Calculated properties

SnGeSi4 (space group Cm); SCAN; calculated bandgap energy: 0.52 eV
AcSb3S6 (space group P2_1/m, monoclinic); r2SCAN+rVV10; V/N: 26.4 Å^3/atom
Al2NbVTe6 (space group P-1, triclinic); r2SCAN+rVV10; maximum local magnetic moment: 2.30 Bohr magnetons; saturation magnetisation μ_0M_s: 0.00 T; FM stabilisation energy against the most favourable competing order: -33 meV per magnetic atom
La2Pt4InGa3 (space group P-4m2, tetragonal); r²SCAN; CIELAB lightness L*: 77; CIELAB red-green coordinate a*: 1; CIELAB b*: 10; C*: 10
BaSb2O6 (space group P-31m); r²SCAN; net spin moment: 0.00 μ_B/atom
Mg2Si2PSb3 (space group C2, monoclinic); r²SCAN; calculated bandgap energy: 1.13 eV
BaSc2(SeO3)4 (space group P-1, triclinic), CB electrons; r2SCAN with spin–orbit coupling; largest ratio of power factor to scattering time at room temperature: 12 ×10¹⁰ W/(m K² s); largest ratio of power factor to scattering time at 600 K: 15 ×10¹⁰ W/(m K² s); largest ratio of power factor to scattering time at 900 K: 17 ×10¹⁰ W/(m K² s)
SrCuMnTe3 (space group P2_1/m, monoclinic); r2SCAN+rVV10; calculated E_g (with SOC): 0.00 eV
CaMnO3 (space group R-3); r2SCAN+U; calculated bandgap energy: 2.72 eV [experiment: CaMnO3 (Pnma): band gap = 1.55 eV (onset of optical conductivity)]
LaTa2Co9 (space group R-3m, rhombohedral); r²SCAN; V/N: 13.4 Å^3/atom
Bi2RuTiO6 (space group C2/m, monoclinic); r²SCAN; V/N: 12.7 Å^3/atom
CeCrS3 (space group Pnma, orthorhombic), T/K = 600; r²SCAN; median v_g of heat-carrying phonons along the κ_max direction: 1.9 km s⁻¹; median τ_ph (heat carriers, highest-κ direction): 2.9 ps
amorphous As46Se54; r2SCAN with HSE06's shift (remark: a learned potential made the glass); refractive index n at λ = 1550 nm: 2.915
Ca2LaRuO6 (space group C2/m, monoclinic); HSE06; average distance from the La site to its 6 nearest neighbors: 2.366 Å
Ta2NbAl5 (space group I4/mmm, tetragonal); HSE06 (remark: doubtful: it includes the strain energy of another functional's geometry); E_form: -0.37 eV per atom
Cu2NiSiO5 (space group C2/m, monoclinic), T/K = 300; r2SCAN+U; grain-interior phonon thermal conductivity parallel to a at 100 nm grain size: 3.4 W/m-K; single-grain lattice thermal conductivity κ_l (b axis, 100 nm grain): 2.8 W/m-K; lattice contribution to the thermal conductivity along c within one grain of size 100 nm: 4.6 W/m-K